First-principles data

(211) Cu3Au-type TaIr3 surface
functional: r2SCAN
work function: 4.82 eV

Ca2Pr4Zn3 (I4/mmm), (001) surface
functional: r2SCAN
work function: 2.52 eV

(111) CrB-type HfAl surface
functional: r2SCAN
work function: 4.27 eV

(301) CsPd2Rh2O8 surface (P4_2/m)
functional: r2SCAN
work function: 4.68 eV

(100) Cu3Au-type TiIr3 surface, TiIr termination above 2 Ir
functional: r2SCAN
work function: 5.03 eV

Ti3NbN4 (Pm-3m), (110) surface, ending in half a plane of Ti2N2 over TiNbN2
functional: r2SCAN
work function: 2.97 eV

Y2GeSb, (001) film, about 8 Å thick (on the ordered crystal's own axes), with Lu for the outermost Y
functional: r2SCAN
work function: 3.63 eV

Sm2RhAl4Ge2 (I4/mmm), (001) surface
functional: r2SCAN
work function: 2.49 eV

(10-11) BaMo2(PO4)3 surface (R-3c), Mo termination above O
functional: r2SCAN
work function: 4.66 eV

(11-20) PdAg6 surface (R-3m)
functional: PBEsol
work function: 4.60 eV

(100) TiVO4 surface (I4_1md), thickness t = 9.7 Å
functional: LDA+U
work function: 5.93 eV

(001) Sr2Pt4Al3Sn surface (P-4m2), Sr termination above Pt
functional: r2SCAN
work function: 2.02 eV

(001) NiV2S4 surface (C2/m), thickness t = 10.4 Å
functional: r2SCAN
work function: 5.35 eV

(111) A15 Mo3Sn surface (Pm-3n), half a layer of Mo termination above Sn
functional: r2SCAN
work function: 4.20 eV

LaCu3Si2 (C2/m), (101) surface
functional: r2SCAN
work function: 3.77 eV

(110) RhBe surface (Pm-3m), RhBe termination above RhBe
functional: r2SCAN
work function: 4.89 eV

(001) RuRh2Pt6 surface (C2/m), thickness t = 7.8 Å
functional: LDA
work function: 5.08 eV

(110) LaAg8Al4 surface (I4/mmm), 2 Ag termination above 2 Ag and 2 Al
functional: r2SCAN
work function: 4.06 eV

Zr3N (R-3c), (11-20) surface, 14.0 Å film
functional: HSEsol
work function: 3.09 eV

HfNb2C3 (P-3m1), (10-11) surface, ending in Hf over C
functional: r2SCAN
work function: 3.36 eV

(111) kappa-Co3AlC surface, Co3Al termination above C
functional: r2SCAN
work function: 4.64 eV

Pt4CuGa (C2/m), (110) surface, 10.8 Å film
functional: r2SCAN
work function: 4.87 eV

(100) Ni5Zn2As surface (I4/mmm), thickness t = 5.4 Å
functional: PBEsol
work function: 4.79 eV

fcc La (Fm-3m), (110) surface, ending in La over La
functional: r2SCAN
work function: 2.79 eV
measured: La (P63/mmc): work function = 3.5 eV (photoelectric measurement)